Q: What does r2SCAN+U give for CsV3[BP2O8(OH)2]2·2H2O in C2/m?
A: The mean Cs Bader volume is 38.8 Å3, the mean V Bader volume is 8.0 Å3, the mean H Bader volume is 1.6 Å3, the mean B Bader volume is 1.1 Å3, the mean P Bader volume is 2.8 Å3 and the mean O Bader volume is 14.9 Å3.

Task: estimate the DFT-r2SCAN result for CaMgMo<sub>2</sub>O<sub>8</sub> in I-4m2.
Answer: principal EFG component V<sub>zz</sub> at the Ca site 5.18 ×10²¹ V/m², Ca-site field-gradient asymmetry parameter 0.00, absolute value of eQV_zz/h at the calcium nucleus 5.11 MHz, highest NQR transition frequency for Ca 1.09 MHz, principal EFG component V<sub>zz</sub> at the Mg site 1.46 ×10²¹ V/m² and Mg-site field-gradient asymmetry parameter 0.00

Task: estimate the DFT-PBEsol result for HfNbTiN<sub>3</sub> in P312.
Answer: ΔH<sub>f</sub> -1.41 eV/atom

Task: estimate the r2SCAN+U result for K<sub>2</sub>Mn<sub>3</sub>(SO<sub>4</sub>)<sub>3</sub>(OH)<sub>2</sub>·2H<sub>2</sub>O in Cmc2<sub>1</sub> (remark: has imaginary modes; without LO-TO splitting).
Answer: highest Γ-point phonon frequency 3761 cm^-1

Q: What does r2SCAN with HSE06 band edges give for the a-Al<sub>2</sub>O<sub>3</sub>–LaNi interface (remark: a learned potential made the glass; doubtful)?
A: The φ<sub>Bp</sub> is 5.02 eV.

Q: What does DFT-r2SCAN give for W9Tl2Si16 in P1 (close pair) (remark: doubtful)?
A: The E<sub>int</sub> of the pair (< 0 for attraction) is -0.433 eV.

Q: What does DFT-r2SCAN give for Y<sub>3</sub>AuZn<sub>8</sub> in R3m?
A: The ε″ (interband, 0.5 eV) is 107, the ε″ (interband, 0.75 eV) is 72, the ε″ (interband, 1 eV) is 59, the ε″ (interband, 1.25 eV) is 41, the ε″ (interband, 1.5 eV) is 27 and the ε″ (interband, 2 eV) is 21.

Q: What does HSE06 + spin-orbit coupling give for free holes in ScAlO<sub>3</sub> in P2<sub>1</sub>/m?
A: The Seebeck coefficient S at T = 900 K and doping concentration 1e+18 cm⁻³ is 867 uV/K, the Seebeck coefficient S at T = 900 K and doping concentration 1e+19 cm⁻³ is 669 uV/K, the Seebeck coefficient S at T = 900 K and doping concentration 1e+20 cm⁻³ is 471 uV/K and the Seebeck coefficient S at T = 900 K and doping concentration 1e+21 cm⁻³ is 274 uV/K.

Task: estimate the DFT-r2SCAN result for LaAgOS in P4/nmm.
Answer: shear elastic modulus 38.0 GPa, Young's modulus (Y) 98.3 GPa, lateral contraction ratio ν 0.29, ρ 6.50 g/cm^3, bulk modulus 77.2 GPa and A<sub>U</sub> 0.40
When it is measured, the density is 6.3 g/cm³ (directly measured, not from X-ray cell, measured density).

Task: estimate the DFT-r2SCAN result for Gd<sub>5</sub>YN<sub>6</sub> in C2/m.
Answer: n(N 2p) per atom summed over filled states 4.1 and DOS-weighted average of E − E<sub>F</sub> over occupied N 2p states -2.08 eV

Task: estimate the DFT-r2SCAN result for La12Ga5Al in Immm.
Answer: (ρλ)_max (worst transport axis) 51.3 ×10⁻¹⁶ Ω m² and spin polarization of the current 13 %

Task: estimate the r2SCANh result for SnGe<sub>3</sub>S<sub>4</sub> in R3.
Answer: calculated E<sub>g</sub> 2.28 eV
Experimentally, Ge0.75Sn0.25S (Pnma) has a band gap of 1.4 eV (nanostructure, diffuse reflectance).